DFT results

Crystal; Space group; System; experiment; Method; Remark; Result
BaCu2GeS4; P3121; holes; -; r2SCAN + SOC; -; "S (900 K, doping 1e+18 cm⁻³) 710 μV K⁻¹; S (900 K, doping 1e+19 cm⁻³) 514 μV K⁻¹; S (900 K, doping 1e+20 cm⁻³) 319 μV K⁻¹; S (900 K, doping 1e+21 cm⁻³) 148 μV K⁻¹"
AlGeTe; R-3m, No. 166; -; -; HSE06; -; "electron Fermi-surface complexity factor calculated with the HSE06 hybrid functional 1.4; effective mass m* of electrons along the axis of smallest mass from the HSE06 hybrid functional 0.08 m_0; largest principal electron effective mass (HSE06) 0.53 m_0; minimum vertical separation between the two lowest conduction bands near the CBM (HSE06) 0.46 eV; assured HSE06 conduction-band complexity factor 1.4; assured electron DOS mass mde calculated with the HSE06 hybrid functional 0.13 m_0"
AsCr2O6; P42/mnm, No. 136; -; -; r2SCAN+U; -; "nearest-neighbour As–O distance 1.83 Å; nearest-neighbour Cr–O distance 1.93 Å"
omega-phase titanium; -; -; Ti (P63/mmc): volume 17.66 Å³/atom (diffraction); LDA; -; cell volume per atom 16.0 Å³/atom
scandium zirconium germanide ScZr2Ge2; P4/mbm, No. 127; -; -; r2SCAN; -; "magnitude of the Zr quadrupole coupling constant 15.0 MHz; highest nuclear quadrupole resonance frequency of zirconium 4.46 MHz; electric field gradient Vzz at Ge 7.20 ×10²¹ V/m²; Ge quadrupolar asymmetry parameter ηQ 0.08; magnitude of the Ge quadrupole coupling constant 34.1 MHz; highest nuclear quadrupole resonance frequency of germanium 5.68 MHz"
cesium silver lead fluoride Cs2AgPbF6; Fm-3m, No. 225; -; -; r2SCAN; -; DOS at the Fermi level (SOC included) 0.16 per eV per atom
GeN4SiZn2; I-4, No. 82; vacant silicon site (Va(Si)); -; r2SCAN with HSE06 band edges; further charges may be stable; 300 K emission peak width (FWHM) for capture of a VBM hole by the 0 charge state 0.51 eV
C7H7FN2S; P21/c; -; -; r2SCAN + SOC; -; "spin splitting ΔEVB 0.00 meV; spin-splitting parameter α of the valence band 0.00 eV Å; SOC-induced conduction-band spin splitting 0.00 meV; coefficient α of the linear-in-k spin splitting in the conduction band 0.00 eV Å"
H2KO3PS; Cm, No. 8; -; -; r2SCAN; -; compression modulus 26 GPa
CoNaO6WY; P21, No. 4; -; -; r2SCAN+U; -; elastic tensor component C46 -0.4 GPa
Zr2Ir2Cu; C2/c; -; -; HSE06; doubtful: it relaxed to a cell whose proportions differ from the given one's by over 8%; calculated energy gap 0.00 eV
Sc-Mg-Pd-In compound ScMgPdIn; F-43m, No. 216; -; -; r2SCAN; -; "nearest-neighbour Mg–In distance 2.89 Å; nearest-neighbour Sc–Mg distance 2.89 Å; nearest-neighbour Sc–Pd distance 2.89 Å"
B2FeO6Sn; P-1, No. 2; T/K = 300; -; r2SCAN+U; -; "κ_lat (a axis) 16 W m⁻¹ K⁻¹; lattice thermal conductivity along the b axis 15 W m⁻¹ K⁻¹; κL along c 11 W m⁻¹ K⁻¹"
Sb3ScTe6; R-3m, No. 166; temperature: 900, bands: hse06, doping: 19; -; Boltzmann transport with scattering in proportion to the density of states (r2SCAN's bands fitted to HSE06's, with spin-orbit coupling); -; "Seebeck coefficient at 900 K and an electron concentration of 10¹⁹ cm⁻³ (scattering rate proportional to the DOS) -382 μV K⁻¹; Seebeck coefficient at 900 K and a hole concentration of 10¹⁹ cm⁻³ (scattering rate proportional to the DOS) 393 μV K⁻¹"
Bi2Ge2S5; P-3m1, No. 164; -; -; HSE06 + SOC; -; intrinsic thermopower at 600 K 71 μV K⁻¹
BeHgS2; P-4m2; -; -; GLLB-SC; -; electron effective mass m* 0.21 m_0